Calculated properties

We ran r²SCAN on Ac₃MgAlS₇ (#173) and found that its formation energy per atom is -2.19 eV atom⁻¹. When LaRh₂GeP (#129) is calculated with r²SCAN, the formation energy per atom is -1.08 eV atom⁻¹. We ran r²SCAN+rVV10 on V₂SeS₃ (#6) and found that its formation energy per atom is -0.99 eV atom⁻¹. When La₃PdIn₁₂ (#123) is calculated with r²SCAN, the formation energy per atom is -0.47 eV atom⁻¹. We ran HSE on LiZrCu₄ (#216) (remark: doubtful: it includes the strain energy of another functional's geometry) and found that its formation energy per atom is -0.05 eV atom⁻¹. We ran r²SCAN+rVV10 on Bi₂Ge₃Te₆ (#166) and found that its formation energy per atom is -0.13 eV atom⁻¹. Experimentally, it has a formation enthalpy of -266.9 kJ/mol (powder, 298 K, EMF of concentration cells). We ran GGA-PBEsol on Zr3CrSi4C8 (P1) and found that its formation energy per atom is 0.02 eV atom⁻¹. When Na2(O2)Cl (C2/m) is calculated with r²SCAN, the formation energy per atom is -1.34 eV atom⁻¹. We ran MACE-MPA-0+D3(BJ) (machine-learned potential) on a two-dimensional (2D) nanosheet of HfSnPtSe₆ (#8) (1 layer) and found that its formation energy per atom is -0.57 eV atom⁻¹. When BaU₂N₄ (#227) is calculated with r²SCAN, the formation energy per atom is -1.55 eV atom⁻¹. We ran r²SCAN+rVV10 on PdH₂S₄O₁₄ (#14) and found that its formation energy per atom is -1.18 eV atom⁻¹. When α-cristobalite AlPO₄ is calculated with r²SCAN, the formation energy per atom is -2.85 eV atom⁻¹. When AlPO4 (P3221) is measured, the formation enthalpy is -1734 kJ/mol, or -2.995 eV/atom (298.15 K, HF solution calorimetry of Juza et al.). When Ag2FeCuP2O8 (P-4) is calculated with GGA-PBEsol, the formation energy per atom is -1.38 eV atom⁻¹. We ran r²SCAN on Mg₂Al₃VS₈ (#166) and found that its formation energy per atom is -1.36 eV atom⁻¹. We ran r²SCAN on La₂Ir₃Si (#166) and found that its formation energy per atom is -0.87 eV atom⁻¹. When LiCa₂PuS₄ (#10) is calculated with r²SCAN, the formation energy per atom is -2.16 eV atom⁻¹. When Zr₆HgAl₆C₉Sb₂ (#164) is calculated with r²SCAN+rVV10, the formation energy per atom is -0.62 eV atom⁻¹. When Lu₃Sc (#194) is calculated with GGA-PBEsol, the formation energy per atom is 0.01 eV atom⁻¹. When Zn₃GeO (#221) is calculated with RPA@r²SCAN, the formation energy per atom is -0.19 eV atom⁻¹. We ran MACE-MPA-0+D3(BJ) (machine-learned potential) on AlPSSe₃ (#1) and found that its formation energy per atom is -0.43 eV atom⁻¹. We ran r²SCAN+U on BaGaUO₅ (#15) and found that its formation energy per atom is -3.09 eV atom⁻¹. We ran optPBE-vdW on Mg₄Co₂Zn₃Cd₃ (#166) (1 + 1 superlattice) (remark: doubtful: it includes the strain energy of another functional's geometry) and found that its formation energy per atom is 0.02 eV atom⁻¹. When Au₂CdSiSe₂Te₂ (#5) is calculated with SCAN+rVV10 (remark: doubtful: it includes the strain energy of another functional's geometry), the formation energy per atom is -0.18 eV atom⁻¹. When Ni₅Ru (#59) is calculated with r²SCAN, the formation energy per atom is 0.06 eV atom⁻¹.